{"formula": "trigonal NbTi2SiC4", "sg": "P3m1, No. 156", "xc": "r²SCAN", "lowest optical-branch frequency at the BZ center (negative for an imaginary mode) [cm-1]": 95.21}
{"formula": "Sn2TiS3Se3", "sg": "P3m1", "xc": "r2SCAN+D3(BJ)", "lowest optical-branch frequency at the BZ center (negative for an imaginary mode) [cm-1]": 19.95}
{"formula": "rhombohedral MgNpCl6", "sg": "R-3, No. 148", "xc": "r2SCAN+rVV10", "net spin moment [Bohr magnetons per atom]": 0.38}
{"formula": "tetragonal SrTiN2", "sg": "P4/nmm, No. 129", "case": "holes", "xc": "HSE06+SOC", "Seebeck coefficient α for a doping density of 1e+18/cm³ at 900 K [uV/K]": 772, "Seebeck coefficient α for a doping density of 1e+19/cm³ at 900 K [uV/K]": 574, "Seebeck coefficient α for a doping density of 1e+20/cm³ at 900 K [uV/K]": 376, "Seebeck coefficient α for a doping density of 1e+21/cm³ at 900 K [uV/K]": 186}
{"formula": "trigonal CaMg2BiP", "sg": "P3m1, No. 156", "xc": "r2SCAN+rVV10", "K/μ": 1.48, "longitudinal wave velocity [km s⁻¹]": 4.66, "shear wave velocity [km s⁻¹]": 2.78, "vm [km s⁻¹]": 3.08, "Debye temperature [K]": 312, "lower limit of lattice thermal conductivity [W m-1 K-1]": 0.66}
{"formula": "WRhPt", "sg": "Imm2", "xc": "PET-OMAD-S (machine-learned potential)", "GH [GPa]": 135.9, "E_VRH [GPa]": 353.7, "Poisson's ratio (Hill)": 0.301, "vL (polycrystal) [km s⁻¹]": 5.104, "transverse wave speed cT in a polycrystalline solid [km s⁻¹]": 2.721, "elastic-constant Debye temperature TD [K]": 370.9}
{"formula": "monoclinic Ba2PaBr8", "sg": "C2/m, No. 12", "xc": "r2SCAN+rVV10 shifted to the HSE06 gap", "static refractive index n(0)": 1.73, "electronic contribution to the dielectric constant": 2.99, "index of refraction at 589 nm": 1.76, "long-wavelength birefringence": 0.042, "optical anisotropy Δn (589 nm)": 0.045, "Abbe number (νd)": 38}
{"formula": "skippenite (Bi2Se2Te)", "case": "biaxially strained by -1.5% in the (0001) plane", "xc": "rVV10", "lowest optical-branch frequency at the BZ center (negative for an imaginary mode) [cm-1]": 41.20}
{"formula": "tetragonal LaPd7As2", "sg": "I4/mmm, No. 139", "xc": "r²SCAN", "B0 [GPa]": 133}
{"formula": "tetragonal SrRh2Ga2B", "sg": "P4/mmm, No. 123", "xc": "r²SCAN", "maximum ρλ over the transport axes [×10⁻¹⁶ Ω m²]": 29.0, "current spin polarization [%]": 14}
{"formula": "tetragonal SrMg30MnO32", "sg": "P4/mmm, No. 123", "xc": "HSE", "calculated band gap [eV]": 4.18}
{"formula": "orthorhombic CeNiSn", "sg": "Pnma, No. 62", "xc": "r²SCAN", "max. atomic-sphere spin moment ms [Bohr magnetons]": 0.87, "stabilization energy of the best altermagnetic state over the best competing magnetic state [meV per magnetic atom]": -3.9}
{"formula": "orthorhombic SrCaI4", "sg": "Cmmm, No. 65", "xc": "GGA-PBEsol", "εs": 8.0}
{"formula": "amorphous ZnO-SnO2-In2O3 (25.1 mol% SnO2 and 9.3 mol% In2O3, balance ZnO)", "xc": "r2SCAN+rVV10", "remark": "a learned potential made the glass", "dens. [g/cm^3]": 6.17}
{"formula": "tetragonal Bi2PtO4", "sg": "P4/ncc, No. 130", "xc": "r²SCAN", "bare intraband plasma frequency ħω_p [eV]": 1.61, "unscreened plasma energy (minimum over polarisation directions) [eV]": 1.05, "percentage of solar radiation absorbed by an opaque slab [%]": 78, "visible light transmission (VLT) through a 10 nm film [%]": 76, "width of the photon-energy range with hyperbolic dispersion [eV]": 0.13, "mean ε2 over 800–2500 nm (interband only, no Drude term)": 2.3}
{"formula": "BaSF", "sg": "Cmce", "xc": "derived from diffusion Monte Carlo on cohesion (with LDA's fixed nodes) and from the RPA on formation and cohesion (on r2SCAN's orbitals)", "cohesive energy missed by the RPA [eV/atom]": 0.15}
{"formula": "KNaHg2Br6", "sg": "R-3", "case": "neutral Br vacancy, 40-atom cell", "xc": "PBEsol+SOC", "total spin moment per cell [Bohr magnetons]": 0.998, "maximum site-projected spin moment [Bohr magnetons]": 0.327, "maximum absolute local orbital moment [Bohr magnetons]": 0.008}
{"formula": "hexagonal actinium tribromide (AcBr3)", "sg": "P63/m, No. 176", "xc": "r2SCAN+SOC", "valence-band spin splitting Δv [meV]": 0.00, "valence-band spin-splitting constant [eV Å]": 0.00, "spin-orbit-induced spin splitting in the conduction band [meV]": 0.00, "spin-splitting coefficient αCB [eV Å]": 0.00}
{"formula": "RbK2PrV2O8", "sg": "P-3m1", "xc": "HSE", "remark": "4f levels left out", "calculated band gap [eV]": 4.98}
{"formula": "monoclinic MgMnO(PO4)", "sg": "Cc, No. 9", "xc": "r2SCAN+U", "ω_max [cm-1]": 1140, "highest Γ-point LO phonon wavenumber [cm-1]": 1140, "first moment of the normalized phonon density of states [cm-1]": 466, "Debye temperature ΘD based on the mean phonon frequency ⟨ω⟩ [K]": 893, "widest phononic band gap [cm-1]": 204, "phonon zero-point energy EZP [meV per atom]": 86.6}
{"formula": "cubic Ti3Bi", "sg": "Pm-3n, No. 223", "xc": "r²SCAN", "volume-normalized absorption cross section of a small nanosphere in water (400–700 nm) [μm²/μm³]": 17, "volume-normalized absorption cross section of a small nanosphere in water (700–1350 nm) [μm²/μm³]": 4.4}
{"formula": "tetragonal Fe4NiPt4", "sg": "I4/mmm, No. 139", "xc": "r2SCAN+SOC", "magnetocrystalline anisotropy energy per unit volume [MJ/m³]": -5.86, "magnetocrystalline anisotropy (MCA) [meV per magnetic atom]": -0.90, "spin magnetisation [T]": 1.41}
{"formula": "tetragonal Mg2NiAg", "sg": "P4/mmm, No. 123", "xc": "GGA-PBEsol", "remark": "without LO-TO splitting", "top zone-centre optical mode [cm-1]": 290}
{"formula": "tetragonal Hf2TaAl", "sg": "P4/mmm, No. 123", "xc": "r²SCAN", "interband part of Im ε(ω) at a photon energy of 3 eV": 22, "interband part of Im ε(ω) at a photon energy of 5 eV": 11}
{"formula": "Ca6In2N", "sg": "Fm-3m", "xc": "r²SCAN", "formation enthalpy [eV/atom]": -0.65}
{"formula": "HgTe", "sg": "P42/mnm", "case": "+1% biaxial strain in the (001) plane", "xc": "optPBE-vdW", "remark": "without LO-TO splitting", "top zone-centre optical mode [cm-1]": 123, "experimental value": "HgTe (zinc blende, F-43m): highest zone-centre phonon = 116 cm⁻¹ (film, 1.5 K, resonant Raman scattering)"}
{"formula": "tetragonal Ti2NbZn", "sg": "I4/mmm, No. 139", "xc": "r²SCAN", "B0 [GPa]": 125}
{"formula": "triclinic TaNb3As2P2", "sg": "P1, No. 1", "case": "W_{Nb} (next to 2 As and 4 P), 1-in-9 replacement", "xc": "r²SCAN", "calculated HOMO-LUMO energy gap ΔEHL [eV]": 0.000}
{"formula": "ZnGa3As4", "sg": "I-42m", "xc": "r²SCAN", "interband part of Im ε(ω) at a photon energy of 0.5 eV": 2.1, "interband part of Im ε(ω) at a photon energy of 0.75 eV": 6.4, "interband part of Im ε(ω) at a photon energy of 1 eV": 7.5, "interband part of Im ε(ω) at a photon energy of 1.25 eV": 6.3, "interband part of Im ε(ω) at a photon energy of 1.5 eV": 3.1, "interband part of Im ε(ω) at a photon energy of 2 eV": 1.3}
{"formula": "rhombohedral Se7O6F30", "sg": "R-3, No. 148", "xc": "r2SCAN+rVV10", "formation enthalpy [eV/atom]": -1.51}
{"formula": "cubic CaRh4Bi12", "sg": "Im-3, No. 204", "xc": "r2SCAN+rVV10", "real part of the relative permittivity at 633 nm": -0.92, "ε″(633 nm)": 32}
{"formula": "orthorhombic Hf5CoAs3", "sg": "Pnma, No. 62", "xc": "r²SCAN", "shortest Co–As bond length [Å]": 2.41, "shortest Hf–Co bond length [Å]": 2.52, "shortest Hf–As bond length [Å]": 2.72}